{"formula": "InCdPSe", "sg": "R3m, No. 160", "xc": "r²SCAN", "band gap Eg neglecting spin-orbit coupling (r2SCAN) [eV]": 1.00}
{"formula": "LiGe2N3", "sg": "Cmc2_1, No. 36", "experiment": "band gap 3.9 eV (powder, diffuse reflectance)", "xc": "r²SCAN", "band gap Eg neglecting spin-orbit coupling (r2SCAN) [eV]": 3.48}
{"formula": "CdMgLi2As2", "sg": "P-4m2, No. 115", "xc": "r²SCAN", "band gap Eg neglecting spin-orbit coupling (r2SCAN) [eV]": 1.34}
{"formula": "Be2LiRbBr6", "sg": "R-3, No. 148", "xc": "r²SCAN", "band gap Eg neglecting spin-orbit coupling (r2SCAN) [eV]": 5.48}
{"formula": "Ag2PbMgCl6", "sg": "R3", "xc": "r²SCAN", "band gap Eg neglecting spin-orbit coupling (r2SCAN) [eV]": 3.50}
{"formula": "BeZnS2", "sg": "P-4m2, No. 115", "xc": "r²SCAN", "band gap Eg neglecting spin-orbit coupling (r2SCAN) [eV]": 3.52}
{"formula": "Th2N2Po", "sg": "I4/mmm", "xc": "r²SCAN", "band gap Eg neglecting spin-orbit coupling (r2SCAN) [eV]": 1.85}
{"formula": "Sn4Au4Hf3", "sg": "I-42m, No. 121", "xc": "r²SCAN", "band gap Eg neglecting spin-orbit coupling (r2SCAN) [eV]": 0.48}
{"formula": "NaCl-type potassium iodide", "experiment": "band gap 6.0 eV (rocksalt)", "xc": "r²SCAN", "band gap Eg neglecting spin-orbit coupling (r2SCAN) [eV]": 4.68}
{"formula": "SrBa2BN3", "sg": "P4/mmm, No. 123", "xc": "r²SCAN", "band gap Eg neglecting spin-orbit coupling (r2SCAN) [eV]": 1.13}
{"formula": "MgZnS2O8", "sg": "P2_1/c, No. 14", "xc": "r²SCAN", "band gap Eg neglecting spin-orbit coupling (r2SCAN) [eV]": 5.55}
{"formula": "Pt2AgSe4", "sg": "P2/m, No. 10", "xc": "r²SCAN", "band gap Eg neglecting spin-orbit coupling (r2SCAN) [eV]": 0.19}
{"formula": "ScLuS2Cl2", "sg": "Pmm2, No. 25", "xc": "r²SCAN", "band gap Eg neglecting spin-orbit coupling (r2SCAN) [eV]": 2.45}
{"formula": "lanthanum magnesium pentaborate", "sg": "P2_1/c, No. 14", "xc": "r²SCAN", "band gap Eg neglecting spin-orbit coupling (r2SCAN) [eV]": 5.63}
{"formula": "CeLi2Cs2Se4", "sg": "C2/m, No. 12", "xc": "r²SCAN", "band gap Eg neglecting spin-orbit coupling (r2SCAN) [eV]": 0.93}
{"formula": "Na5Ti2F13", "sg": "C2/m", "xc": "r²SCAN", "band gap Eg neglecting spin-orbit coupling (r2SCAN) [eV]": 4.55}